double perovskite Ba₂CaWO₆ [Fm3̄m, No. 225]
functional: r2SCAN
remark: has imaginary modes; without LO-TO splitting
highest zone-center phonon: 840 cm-1
expt.: highest zone-centre phonon 838 cm⁻¹ (powder, Raman)

Cs₃NaRe₆(CN)₆S₈ [Pmna, No. 53]
functional: r2SCAN
nearest neighbours (C–N): 1.16 Å
nearest neighbours (Re–C): 2.09 Å
nearest neighbours (Re–S): 2.41 Å
nearest neighbours (Na–N): 2.45 Å
nearest neighbours (Cs–N): 3.18 Å

yttrium titanium molybdenum oxide (Y₂TiMoO₈) [I4̄, No. 82]
functional: r2SCAN
strongest infrared line: 620 cm-1
strongest infrared line's intensity: 3454 km/mol
total infrared intensity: 12791 km/mol
highest polar longitudinal frequency: 888 cm-1

Zr3Cu2Zn7 [R-3m]
functional: r2SCAN
elastic constant (C11): 192 GPa
elastic constant (C12): 80.9 GPa
elastic constant (C13): 88.9 GPa
elastic constant (C33): 198 GPa
elastic constant (C44): 67.7 GPa
elastic constant (C14): 0.6 GPa

InGaN2, (100) film, about 8 Å thick ({11-20} on the underlying hexagonal axes), with Sc for the outermost In
functional: PBEsol
electron affinity: 3.24 eV

intermetallic Ta₃NbMn₄ [Pmmm, No. 47]
functional: r2SCAN
elastic constant (C11): 493 GPa
elastic constant (C12): 127 GPa
elastic constant (C13): 127 GPa
elastic constant (C22): 404 GPa
elastic constant (C23): 215 GPa
elastic constant (C33): 403 GPa

lithium tantalum oxide (Li₅TaO₅) [C2/m, No. 12], oxygen-site vacancy, most favourable growth environment for this defect, position 4i, (x, y, z) = (0.16, 0, 0.82)
functional: r2SCAN with HSE06 band edges
formation energy with Fermi level in mid gap: -1.06 eV

yttrium scandium niobium germanide (YScNb₂Ge₂) [P4mm, No. 99]
functional: r2SCAN
site moments (Y): 0.18 μB
site moments (Sc): 0.35 μB
site moments (Nb): 0.08 μB

TiW6 [R-3m]
functional: HSE06
volume: 15.8 Å³/atom

intermetallic V₄GaAl [Cmmm, No. 65]
functional: r2SCAN
volume: 14.0 Å³/atom

palladium niobium sulfide (PdNb₄S₈) [P6₃/mmc, No. 194]
functional: r2SCAN
elastic constant (C11): 194 GPa
elastic constant (C12): 74.3 GPa
elastic constant (C13): 31.1 GPa
elastic constant (C33): 111 GPa
elastic constant (C44): 20.9 GPa

CsMnPO₄ [Pna2₁, No. 33]
functional: r2SCAN+U
distance to the next valence band of its spin: 0.00 eV

neodymium cobalt germanide (Nd₂CoGe₂) [C2/m, No. 12]
functional: r2SCAN
formation energy: -0.71 eV/atom

I4/mmm In(101) on R-3m Bi2Te3(0001)
functional: r2SCAN+rVV10
shortest distance across: 3.16 Å

Al4C2.25Si0.75 [R-3m], random alloy
functional: r2SCAN
remark: The cell didn't keep the structure that is given, since its atoms moved up to 1.3 Å from their sites, so its values are those of a distorted form
volume: 13.5 Å³/atom

Bi2Se2S [R-3m], at 600 K
functional: r2SCAN+rVV10
lattice thermal conductivity: 1.2 W/(m K)
isotopically pure lattice thermal conductivity: 1.2 W/(m K)
lattice thermal conductivity in 100 nm grains: 0.97 W/(m K)
lattice thermal diffusivity: 0.84 mm²/s
isochoric heat capacity: 1.46 MJ/(m³ K)
heat capacity weighted anharmonic linewidth percent of frequency: 7.4